Crystal, Symmetry, Functional, Remark, Result, experiment
Pd₃Pb, Pm3̄m, HSE06+D3, -, volume 15.9 Å³ per atom, volume 16.16 Å³/atom (diffraction)
amorphous Ge30Se42Te28, -, r2SCAN with HSE06's shift, a learned potential made the glass, refractive index at 1550 nm 3.102, -
ScPoBr, Pmmn, r2SCAN+rVV10, -, vibrational free energy (50 K) 21 meV/atom; vibrational free energy (100 K) 14 meV/atom; vibrational free energy (200 K) -15 meV/atom; vibrational free energy (298 K) -54 meV/atom; vibrational free energy (600 K) -220 meV/atom; vibrational free energy (1000 K) -499 meV/atom, -
C₂₄H₃₁BN₉Tl, R3m, r2SCAN+rVV10, -, nearest neighbours (C–H) 1.08 Å; nearest neighbours (C–N) 1.16 Å; nearest neighbours (B–H) 1.20 Å; nearest neighbours (C–C) 1.39 Å; nearest neighbours (Tl–N) 2.73 Å, -